Simulation summary

Formula & Symmetry & Case & Method & Remark & Result & expt. \\
\hline
SrWO$_4$ (strontium tungsten oxide) & C2/c & $\mathrm{Cd_{W}}$, 1 in 4 & DFT (PBEsol) & - & calculated largest E$_g$ near the Fermi energy 2.869 eV; calculated ε(lowest unoccupied) − ε(highest occupied) 0.387 eV & - \\
Ga$_4$Al$_3$As$_7$ & C2 & - & r2SCAN+rVV10 & - & calculated largest E$_g$ near the Fermi energy 1.648 eV; calculated ε(lowest unoccupied) − ε(highest occupied) 1.648 eV & - \\
ZnTiN2 & I-42d & neutral Zn-on-Ti antisite, 40-atom cell & RS-DDH & - & calculated largest E$_g$ near the Fermi energy 2.257 eV; calculated ε(lowest unoccupied) − ε(highest occupied) 0.112 eV; net spin magnetization integrated over the cell 2 μB; maximum site-projected spin moment 0.274 μB & - \\
SrLu$_2$O$_4$ (strontium lutetium oxide) & Cmcm & $\mathrm{Ca_{Sr}}$, 1 in 4 & PBE0 & - & calculated largest E$_g$ near the Fermi energy 5.490 eV; calculated ε(lowest unoccupied) − ε(highest occupied) 5.490 eV & - \\
AlN & F-43m & Ru substituting for Al, 12.5% Ru & TASK & - & calculated largest E$_g$ near the Fermi energy 2.141 eV; calculated ε(lowest unoccupied) − ε(highest occupied) 0.000 eV & undoped AlN (zinc blende, F-43m): band gap 5.34 eV (indirect) \\
Pb$_7$SeTe$_6$ & P$\bar{1}$ & $\mathrm{Se_{Te}}^{×}$ (site 2 of 3), 28-atom cell & TASK & - & calculated largest E$_g$ near the Fermi energy 1.611 eV; calculated ε(lowest unoccupied) − ε(highest occupied) 1.611 eV & - \\
TiSn2Pt2Se10 & - & sheet & HSE12+SOC & - & calculated largest E$_g$ near the Fermi energy 1.109 eV; calculated ε(lowest unoccupied) − ε(highest occupied) 1.109 eV & - \\
Na$_2$AgSbBr$_6$ & R3 & $\mathrm{v_{Br}}^{×}$ (site 2 of 2), 30-atom cell & r2SCAN meta-GGA & - & calculated largest E$_g$ near the Fermi energy 0.954 eV; calculated ε(lowest unoccupied) − ε(highest occupied) 0.954 eV & - \\
Ba$_2$TiSnO$_6$ & Fm$\bar{3}$m & $\mathrm{H_{i}}^{×}$, 40-atom cell & DFT (PBEsol) & doubtful: the moment doesn't fit the electron count, so bands are partly filled on this k-mesh & calculated largest E$_g$ near the Fermi energy 3.117 eV; calculated ε(lowest unoccupied) − ε(highest occupied) 0.000 eV & - \\
Mg2Nb2O7 & P-1 & - & HSE06 hybrid DFT & - & calculated largest E$_g$ near the Fermi energy 5.124 eV; calculated ε(lowest unoccupied) − ε(highest occupied) 5.124 eV & - \\
Cs$_2$MoF$_6$ & P$\bar{3}$m1 & $\mathrm{Rb_{Cs}}$, 1 in 6 & revPBE0 & doubtful: the cells may differ in a second way, such as a distortion that only some of them made, so their differences needn't come from the stated change & calculated largest E$_g$ near the Fermi energy 3.827 eV; calculated ε(lowest unoccupied) − ε(highest occupied) 3.209 eV & - \\
Ga$_3$Al$_2$PAs$_4$ & Cm & $\mathrm{Te_{As}}$ (next to 1 Al and 3 Ga), 1 in 12 & SCAN & - & calculated largest E$_g$ near the Fermi energy 1.327 eV; calculated ε(lowest unoccupied) − ε(highest occupied) 0.000 eV & - \\
Bi$_2$CuO$_4$ (bismuth cuprate) & P4/ncc & $\mathrm{Se_{O}}$, 1 in 16 & HISS & not the ground state & calculated largest E$_g$ near the Fermi energy 2.687 eV; calculated ε(lowest unoccupied) − ε(highest occupied) 2.687 eV; net spin magnetization integrated over the cell 4 μB; maximum site-projected spin moment 0.750 μB & undoped Bi2CuO4 (JCPDS 84-1969 phase, P4/ncc): band gap 1.72 eV (powder, UV-vis diffuse reflectance) \\
In$_5$AlAs$_6$ & C2 & $\mathrm{Sn_{Al}}$, 1 in 4 & HSE06 hybrid DFT & - & calculated largest E$_g$ near the Fermi energy 0.496 eV; calculated ε(lowest unoccupied) − ε(highest occupied) 0.000 eV & - \\
Ag2CO3 & P21/m & Se substituting for C, 12.5% Se & HSE06 hybrid DFT & doubtful: it relaxed to a cell whose proportions differ from the given one's by over 8% & calculated largest E$_g$ near the Fermi energy 2.202 eV; calculated ε(lowest unoccupied) − ε(highest occupied) 2.202 eV & undoped Ag2CO3 (monoclinic, P21/m): band gap 2.5 eV \\
MgZnSe2 & P3m1 & neutral Se vacancy (site 4 of 6), 36-atom cell & HSE06+D3(BJ) & - & calculated largest E$_g$ near the Fermi energy 2.084 eV; calculated ε(lowest unoccupied) − ε(highest occupied) 2.084 eV & - \\
Al2S2Se & I41md & neutral Se vacancy, 40-atom cell & HSE12 & - & calculated largest E$_g$ near the Fermi energy 3.745 eV; calculated ε(lowest unoccupied) − ε(highest occupied) 3.745 eV & - \\
HfSn$_2$S$_6$ & P$\bar{3}$m1 & $\mathrm{Br_{S}}$ (site 1 of 3), 1 in 24 & HSE06+D3(BJ) & - & calculated largest E$_g$ near the Fermi energy 1.770 eV; calculated ε(lowest unoccupied) − ε(highest occupied) 0.000 eV & - \\
K$_2$Ag$_2$ZrTe$_4$ & C222 & - & HSE06 hybrid DFT & - & calculated largest E$_g$ near the Fermi energy 1.980 eV; calculated ε(lowest unoccupied) − ε(highest occupied) 1.980 eV & - \\
Y$_2$ScAlN$_4$ & C2/m & $\mathrm{La_{Y}}$, 1 in 8 & HSE06 hybrid DFT & doubtful: the cells may differ in a second way, such as a distortion that only some of them made, so their differences needn't come from the stated change & calculated largest E$_g$ near the Fermi energy 1.570 eV; calculated ε(lowest unoccupied) − ε(highest occupied) 1.570 eV & - \\
BaTiF$_5$ & C2/c & - & HSE06 hybrid DFT & - & calculated largest E$_g$ near the Fermi energy 4.520 eV; calculated ε(lowest unoccupied) − ε(highest occupied) 3.245 eV; maximum site-projected spin moment 0.909 μB & - \\
Al$_7$P$_2$As$_3$Sb$_2$ & R3m & $\mathrm{Si_{P}}$ (site 2 of 2), 1 in 8 & r2SCAN meta-GGA & doubtful: the moment doesn't fit the electron count, so bands are partly filled on this k-mesh & calculated largest E$_g$ near the Fermi energy 0.671 eV; calculated ε(lowest unoccupied) − ε(highest occupied) 0.000 eV & - \\
RbLiCl$_2$ & P4/nmm & - & HSE06 hybrid DFT & - & calculated largest E$_g$ near the Fermi energy 6.084 eV; calculated ε(lowest unoccupied) − ε(highest occupied) 6.084 eV & - \\
Zn8Se3Te5 & P3m1 & - & CAM-B3LYP & - & calculated largest E$_g$ near the Fermi energy 3.920 eV; calculated ε(lowest unoccupied) − ε(highest occupied) 3.920 eV & - \\